In the lab, Li2O (Fm-3m) shows a highest zone-centre phonon of 520 cm⁻¹ (antifluorite, powder, Raman spectroscopy). harmonic phonons in HSE06 (as a correction to r2SCAN's) gives Li2O in Fm-3m (element: O) a lowest HSE06 optical phonon frequency at Γ (negative if imaginary) of 452 cm^-1, a HSE06 highest zone-center phonon frequency without the non-analytical correction of 542 cm^-1, a lowest phonon frequency at cell-doubling wavevectors (HSE06, negative if imaginary) of 242 cm^-1, a HSE06 most negative phonon frequency (0 if no imaginary modes) of 0 cm^-1, a highest HSE06 phonon frequency of 744 cm^-1 and an average phonon frequency (HSE06) of 443 cm^-1.